barium manganese germanide (BaMn₂Ge₂) (I4/mmm, tetragonal), +2% (001) biaxial strain / PBEsol / lattice constant a 4.109 Å / lattice constant c 12.08 Å / density 6.391 g/cm³ / mean distance to the nearest neighbour 2.604 Å / shortest distance from Ge to its first shell of neighbours 2.405 Å / longest distance from Ge to its first shell of neighbours 2.405 Å; vs observed: unstrained BaMn2Ge2 (I4/mmm): a = 4.47, c = 10.99 Å
Mg-Hf-Fe-Rh compound Mg₂HfFeRh₄ (P4/mmm, tetragonal) / PBEsol / lattice constant a 4.358 Å / lattice constant c 6.198 Å / density 9.801 g/cm³ / mean distance to the nearest neighbour 2.655 Å / mean distance from Hf to its 8 nearest neighbours 2.712 Å